Measured properties

KSmH4N4O14 (Pna21, Z = 4, 293 K, diffraction) by measurement -> conventional cell volume 1187 Å³, or 12.36 Å³ per atom
V3Ge (Pm-3n, Z = 2, diffraction) by measurement -> conventional cell volume 108.9 Å³, or 13.61 Å³ per atom
La2C3 (I-43d, 40 atoms per cell, laboratory powder X-ray diffraction) by measurement -> conventional cell volume 685 Å³, or 17.12 Å³ per atom
TlCl (Pm-3m, Z = 1) by measurement -> conventional cell volume 56.73 Å³, or 28.37 Å³ per atom
Cs5CeCu2N12O24 (Pn-3, Z = 2, diffraction) by measurement -> conventional cell volume 1331 Å³, or 15.12 Å³ per atom
C10H11BrNO (P-1, 48 atoms per cell, 113 K, diffraction) by measurement -> conventional cell volume 484.9 Å³, or 10.10 Å³ per atom
MoC (γ', TiAs type, P63/mmc, Z = 4, 298 K) by measurement -> conventional cell volume 81.67 Å³, or 10.21 Å³ per atom
Rb5SiAs3 (Pnma, 36 atoms per cell, diffraction) by measurement -> conventional cell volume 1244 Å³, or 34.55 Å³ per atom